Calculated properties

## KNaTl₂Br₈ (No. 82)
r²SCAN+rVV10 shifted to the HSE06 gap results
ordinary refractive index at 589 nm: 2.18
refractive index along the c axis at 589 nm: 2.08

## RbLaTiO₄ (No. 129)
r²SCAN shifted to the HSE06 gap results
ordinary refractive index at 589 nm: 2.03
refractive index along the c axis at 589 nm: 2.09

## CsPbLaO₃ (No. 11)
r²SCAN+rVV10 shifted to the HSE06 gap results
index of refraction at 589 nm along a principal axis tilted 12° from a: 2.08
refractive index at 12° from [001] at a wavelength of 589 nm: 2.18
refractive index at 589 nm for light polarized along b: 2.20

## Ag₂RhV₂S₆ (No. 2)
r²SCAN shifted to the HSE06 gap results
refractive index (589 nm, nearly ⊥ ab plane): 3.14
RI at 589 nm (vibration direction 14° from b): 3.62
index of refraction at 589 nm along a principal axis tilted 40° from a: 4.01

## Rb₂IrBr₂F₄ (No. 139)
r²SCAN shifted to the HSE06 gap results
ordinary refractive index at 589 nm: 1.68
refractive index along the c axis at 589 nm: 1.97

## MgMnIn₄S₈ (No. 160)
r²SCAN shifted to the HSE06 gap results
ordinary refractive index at 589 nm: 2.62
refractive index along the c axis at 589 nm: 2.59

## CoTi(SO₄)₃ (No. 9)
r²SCAN+U shifted to the HSE06 gap results
refractive index for 589 nm light polarised parallel to the a-axis: 1.82
refractive index at 589 nm for light polarized along b: 1.83
index of refraction at 589 nm for light polarized perpendicular to the ab-plane: 1.84

## Sc₂O₃ (scandia) (No. 33)
r²SCAN shifted to the HSE06 gap results
refractive index for 589 nm light polarised parallel to the a-axis: 2.03
refractive index at 589 nm for light polarized along b: 1.99
refractive index along the c axis at 589 nm: 1.97
experimental value: Sc2O3 (Ia-3): refractive index 1.9943 (single crystal, at 589.3 nm, small-prism refractometry); Sc2O3 (cubic, Ia-3): refractive index 1.9943 (at 589 nm)

## ZnZr₂F₁₁ (No. 15)
r²SCAN shifted to the HSE06 gap results
refractive index (589 nm, nearly ⊥ ab plane): 1.57
refractive index at 589 nm for light polarized along b: 2.03
index of refraction at 589 nm along a principal axis tilted 8° from a: 2.25

## GdAg₂FeO₄ (No. 164)
r²SCAN+U shifted to the HSE06 gap results
ordinary refractive index at 589 nm: 2.58
refractive index along the c axis at 589 nm: 2.37

## NaHfO(PO₄) (No. 15)
r²SCAN shifted to the HSE06 gap results
RI (589 nm, ⊥ bc plane): 1.68
refractive index at 589 nm for light polarized along b: 1.70
refractive index along the c axis at 589 nm: 1.81

## C₁₃H₁₅NO₄Zn (No. 2)
r²SCAN+rVV10 shifted to the HSE06 gap results
index of refraction at 589 nm along a principal axis tilted 29° from a: 1.60
refractive index at 27° from [001] at a wavelength of 589 nm: 1.94
RI at 589 nm (vibration direction 34° from b): 2.03